DFT results

NiPd3Si4 [P21/m] by DFT (r2SCAN) -> incompressibility 167 GPa
Ba2Cd6Sn3 [P-62m] by DFT (r2SCAN) -> incompressibility 43 GPa
CsPbTl [Cm, #8] by DFT (r2SCAN) -> incompressibility 13 GPa
glaserite-type FeNa3O8P2 by r2SCAN+U -> incompressibility 85 GPa
normal spinel Mg2O4Sn by DFT (r2SCAN) -> incompressibility 161 GPa
ordered Ga0.2Sc0.8N [R-3m, #166] by PET-OMat-S (machine-learned potential) -> incompressibility 198 GPa
CuGaPt2Sr [I-4m2, #119] by DFT (r2SCAN) -> incompressibility 107 GPa
PbBi2S4 [Pnma] by DFT (PBEsol) -> incompressibility 52 GPa [experiment: bulk modulus = 51 GPa (galenobismutite, single crystal, third-order Birch-Murnaghan fit to 20.9 GPa, X-ray diffraction under pressure)]
Co4FeNi4 [P-3m1, #164] by DFT (r2SCAN) -> incompressibility 208 GPa
CoFeIr2 [P4/mmm, #123] by DFT (PBEsol) -> incompressibility 288 GPa
CoRhP [F-43m] by DFT (r2SCAN) -> incompressibility 241 GPa
epsilon-Co [P4_132, #213] by DFT (r2SCAN) -> incompressibility 219 GPa [experiment: Co (hexagonal, P63/mmc): bulk modulus = 182.4 GPa (single crystal, 293 K, adiabatic, from single-crystal elastic constants, Voigt average)]
Au4Mg5Zn4 [I4/m, #87] by DFT (r2SCAN) -> incompressibility 82 GPa
tetragonal BW by PBE0 -> incompressibility 375 GPa [experiment: bulk modulus = 381 GPa (powder, radial X-ray diffraction in a diamond anvil cell to 36 GPa)]
Bi2Ir3SSe [R3m, #160] by DFT (r2SCAN) -> incompressibility 99 GPa
Ca3GaMg2 [Cmmm, #65] by DFT (r2SCAN) -> incompressibility 31 GPa
Br2I2In2Sn [C2/m, #12] by DFT (PBEsol) -> incompressibility 18 GPa
Ni3Ge2S2 [R-3m] by DFT (r2SCAN) -> incompressibility 90 GPa
NiO6P2 [C2/c, #15] by r2SCAN+U -> incompressibility 77 GPa
C8H5F [P2_1, #4] by r2SCAN+rVV10 -> incompressibility 10 GPa
AlCa3Mg2 [P4/mmm, #123] by PET-MAD-S 1.6 (machine-learned potential) -> incompressibility 29 GPa
CuFeLa2Mg4 [Amm2, #38] by DFT (r2SCAN) -> incompressibility 46 GPa
AlBi2K2Li [Ibam, #72] by r2SCAN+rVV10 -> incompressibility 22 GPa
BaCeO3 [R-3, #148] by DFT (r2SCAN) -> incompressibility 88 GPa
Ni9Sc2Sr [R-3m, #166] by DFT (r2SCAN) -> incompressibility 143 GPa
BrGeI2 [C2/m, #12] by r2SCAN+rVV10 -> incompressibility 9 GPa
TaV [P6_3/mmc, #194] by DFT (r2SCAN) -> incompressibility 209 GPa
GeHfNi2 [P6_3/mmc, #194] by DFT (r2SCAN) -> incompressibility 184 GPa
Ge3Ni2Sc2 [Cmcm, #63] by DFT (r2SCAN) -> incompressibility 126 GPa
KMn2HTe2 [P4/mmm] by r2SCAN+rVV10 -> incompressibility 32 GPa
GaGe2MgSr [I-4m2, #119] by DFT (r2SCAN) -> incompressibility 53 GPa
CrMn3O24P6 [R3, #146] by r2SCAN+U -> incompressibility 75 GPa